CeNiGe [I41md] by DFT-r2SCAN => density 7.53 g/cm3, energy above the convex hull of competing phases 12 meV per atom, energy of cohesion 4.91 eV atom⁻¹, density of states at the Fermi level 1.48 per eV per atom
TeClF5 [P1] by r2SCAN+D4 => density 3.49 g/cm3
LiSr2AuP2 [Pmma] by DFT-HSE06 => calculated band-gap energy 0.74 eV
BaPoI [P4/nmm] by r2SCAN+rVV10 => energy width ΔE of the transparent range above the lowest plasmon resonance 1.03 eV, bandwidth of hyperbolic dispersion 2.03 eV, C* 58, lightness L* 73, CIELAB red–green component 8, b* 58
Hg3SnF6 [P-1] by DFT-HSE06 => calculated band-gap energy 2.27 eV
Co2C [Pnnm] by DFT-r2SCAN => volume 9.0 A^3/atom [experimental value: volume 9.38 Å³/atom (diffraction)]
La4O2N2Se [R3m] by DFT-r2SCAN => volume 19.9 A^3/atom
CaC2-type YC2 by DFT (LDA) => lowest ω_opt(Γ) (< 0 if imaginary) 355.0 cm-1
PdTe2 [P-3m1] by DFT-r2SCAN => density of states within about 0.2 eV of the Fermi energy 0.450 states/eV per atom, average Fermi velocity 6.806 10⁵ m/s, orientationally averaged unscreened plasma frequency 5.345 eV, ħω_p,ab 5.498 eV, free-carrier plasma energy in the c direction 5.025 eV, ρ_0λ averaged over transport directions 13.93 10⁻¹⁶ Ω m² [experimental value: plasma energy 4.5 eV (in the basal plane, 10 K, infrared reflectivity), plasma energy 4.5 eV (roughly, in the basal plane, at a low temperature, from the optical conductivity's spectral weight, on a single crystal)]
ThGeTe [Pnma] by r2SCAN+rVV10 => volume 27.3 A^3/atom
YPaPoO6 [Cmcm] by DFT-r2SCAN (remark: without LO-TO splitting) => highest optical phonon frequency at Γ 648 cm-1
Y13Ni6 [Im-3] by DFT-r2SCAN => calculated band-gap energy 0.00 eV
Mn3Rh4As [R-3m] by r2SCAN+rVV10 => heat of formation -0.50 eV atom⁻¹
CsNa2Pb2Cl7 [I4/mmm] by DFT-HSE06 => calculated minimum direct band gap 3.16 eV
ZrSi2N4 [Pm], -3.6% uniaxial strain along [010], other dimensions held by PET-OMat-S (machine-learned potential) => strain energy E_s 19.04 meV per atom, uniaxial tensile stress (negative in compression) -13.99 GPa
K2Li8TaNbO10 [P1] by MS2 (remark: doubtful: it includes the strain energy of another functional's geometry) => heat of formation -2.39 eV atom⁻¹
hexagonal GaTe, sheet, thickness 1 layer by PBE+D3(BJ) => energy of cleavage 0.31 J/m²
NaSiBO4 [I-4] by DFT-PBE => calculated minimum direct band gap 5.84 eV
PbFCl-type GdOCl by DFT-r2SCAN => heat of formation -3.38 eV atom⁻¹ [experimental value: formation enthalpy -3.391 eV/atom (solution calorimetry in 1.000 N HCl)]
ZrTiCl [P-3m1] by vdW-DF-cx => density 4.87 g/cm3, density of states at the Fermi level 0.99 per eV per atom
MgAl2O4 spinel, (001)-plane biaxial strain: -4.5% by DFT-PBEsol => conduction-band effective mass 0.38 m_e
zinc-blende ZnTe, (111)-plane biaxial strain: +1% by CHGNet 0.3.0 (machine-learned potential) => strain energy E_s 0.913 meV per atom, mean in-plane stress (negative in compression) 0.486 GPa
Li3Hg [Fm-3m] by r2SCAN, for the best-conducting or the mean polarisation => first plasmon energy E_p (best-conducting or mean polarisation) 5.07 eV
delafossite AgInO2 [R-3m], -0.5% biaxial strain in the (0001) plane by DFT-PBEsol => shear modulus (VRH average) 31.53 GPa, VRH-averaged elastic modulus E 87.42 GPa, C11 176.9 GPa, C12 76.93 GPa, C13 92.32 GPa
Heusler TiCo2Mn (110) [Fm-3m], 6.2 Å thick by DFT-PBE (remark: doubtful) => density of states within about 0.2 eV of the Fermi energy 0.891 states/eV per atom, electron spin polarization in an energy window around E_F -15.47 %, maximum atom-resolved spin moment 3.402 μB
NaHf2N3 [Immm] by DFT-r2SCAN => ε(0) 79.2
6H-PbI2 by r2SCAN, of the electrons alone => double refraction 0.313, RI 2.371 [experimental value: PbI2 (P-3m1): refractive index 2.7]
Li5Ni3Ga4 [P-3m1] by DFT-r2SCAN => density 5.46 g/cm3, energy above the convex hull of competing phases 3 meV per atom, energy of cohesion 3.10 eV atom⁻¹, density of states at the Fermi level 0.37 per eV per atom
NbCuGa [Amm2] by DFT-r2SCAN => magnetic moment 0.00 μB/atom
Li8SnSi [R-3m], pair: Si Sn by a learned potential => minimum MLIP antisite pair formation energy (cells relaxed with the MLIP, not with DFT) -0.18 eV, E(lowest other ordering) − E(crystal) from an ML potential (ML-relaxed cells without DFT relaxation, smallest cells only unless clearly negative in another) -11 meV per atom
CsNdTa2O7 [P4/mmm] by DFT-r2SCAN => volume 15.6 A^3/atom
LuZn2 [Imma] by r2SCAN+rVV10, for the best-conducting or the mean polarisation => first plasmon energy E_p (best-conducting or mean polarisation) 14.30 eV